Reported measurements

According to lab measurements, C7H4N2O2Se (P21, 32 atoms per cell, 273 K, diffraction) has a unit cell volume of 400.2 Å³.

According to lab measurements, GdCrO4 (I41/amd, Z = 4, diffraction) has a unit cell volume of 327.7 Å³.

According to lab measurements, C3HONCl (P-1, Z = 4, 173 K, diffraction) has a unit cell volume of 375.8 Å³.

In the laboratory, ZnC6O2N4H4 (P212121, 68 atoms per cell, 293 K, diffraction) shows a unit cell volume of 795.3 Å³.

According to lab measurements, RbPdPS4 (I4/mcm, 28 atoms per cell, X-ray diffraction) has a unit cell volume of 841.5 Å³.

According to lab measurements, C5H5O3N2F3 (P21/c, 72 atoms per cell, 113 K, diffraction) has a unit cell volume of 735.2 Å³.

In the laboratory, Cs2Ba3P4O14 (P212121, 92 atoms per cell, 296 K, diffraction) shows a unit cell volume of 1619 Å³.

According to lab measurements, Mg2Zn11 (cubic, Mg2Cu6Al5 type, Pm-3, 39 atoms per cell) has a unit cell volume of 625 Å³.

In the laboratory, Ca5(PO4)3F (apatite, P63/m, 42 atoms per cell, X-ray diffraction) shows a unit cell volume of 522 Å³.

In the laboratory, ThN (NaCl type, Fm-3m, Z = 4) shows a unit cell volume of 137.4 Å³.

In the laboratory, Ba3Yb2O5Cl2 (I4/mmm, Z = 2, single crystal, 200 K, single-crystal X-ray diffraction) shows a unit cell volume of 462.2 Å³.

According to lab measurements, Ca2FeMoO6 (P21/c, 20 atoms per cell, diffraction) has a unit cell volume of 230.5 Å³.